Calculated properties

With linear response in PBEsol, we obtain for ThGeSe [I4/mmm] an electron-phonon coupling λ of 0.46. In experiments on PdBi2 (alpha, monoclinic centrosymmetric, C2/m), the electron–phonon coupling constant is 0.54 (single crystal, by McMillan's formula, heat capacity with McMillan analysis). Calculations on tetragonal PdBi$_{2}$ with linear response in r2SCAN yield an electron-phonon coupling λ of 1.25. Calculations on Ho$_{5}$BeS$_{4}$ [I4/m] with linear response in r2SCAN yield an electron-phonon coupling λ of 0.23. With linear response in r2SCAN, we obtain for L12 ZrAl$_{3}$ (spin-orbit: if heavy) an electron-phonon coupling λ of 0.40. Calculations on Nb$_{8}$Tc [I4/mmm] with linear response in r2SCAN yield an electron-phonon coupling λ of 1.21.